Task: estimate the r²SCAN+rVV10 result for the potassium sodium tin iodide K3Na3SnI8 (R-3m).
Answer: quadrupole coupling size (Na) 0.171 MHz, highest NQR line (Na) 0.086 MHz, field gradient Vzz (Sn) 0.46 ×10²¹ V/m² and field gradient's asymmetry (Sn) 0.00

Experiment gives Sr4Al6WO16 (I-43m) a volume of 15.48 Å³/atom (diffraction).
Q: What does r²SCAN give for the strontium aluminum tungsten oxide Sr4Al6WO16 (I-43m)?
A: The volume is 16.0 Å³/atom.

Q: What does r²SCAN+D3(BJ) give for TiCuAl intermetallic (Imma)?
A: The density of states within about 0.4 eV of the Fermi level is 0.510 states/eV per atom, the spin polarisation near the Fermi level is 0.02 % and the largest spin moment on one atom is 1.071 μB.

Q: What does r²SCAN+rVV10 give for the barium lanthanum bismuth nitride Ba2La4Bi3N2 (I4/mmm)?
A: The colour CIELAB (L*) is 65, the colour CIELAB (a*) is -1, the colour CIELAB (b*) is -7 and the colour CIELAB (C*) is 7.

Task: estimate the r²SCAN result for ScHf5Fe4 (P4/mmm).
Answer: electrons per atom (filled shells, Sc 3d) 1.8, band centre from the Fermi level (filled shells, Sc 3d) -1.13 eV, electrons per atom (filled shells, Hf 5d) 3.1, band centre from the Fermi level (filled shells, Hf 5d) -2.26 eV, electrons per atom (filled shells, Fe 3d) 6.9 and band centre from the Fermi level (filled shells, Fe 3d) -1.72 eV

Q: What does r²SCAN+rVV10 give for amorphous Sn54Zn31Zr8In7 oxide (remark: a learned potential made the glass; this method failed its lab check; its conductivities tend to be low)?
A: The Allen-Feldman thermal conductivity at 300 K is 0.827 W/(m K) and the thermal diffusivity at 300 K is 0.326 mm²/s.

Task: estimate the r²SCAN result for the scandium niobium aluminum carbide Sc2Nb4Al3C3 (C2/c).
Answer: plasma frequency 2.31 eV, rms Fermi velocity 2.36 ×10⁵ m/s, resistivity times mean free path 23.9 ×10⁻¹⁶ Ω m², lowest plasma frequency 2.06 eV, highest plasma frequency 2.56 eV and resistivity times mean free path along best axis 20.0 ×10⁻¹⁶ Ω m²

Task: estimate the HSE result for ScInN2 (P4/nmm) (+0.75% biaxial strain in the (001) plane).
Answer: computed band gap 1.58 eV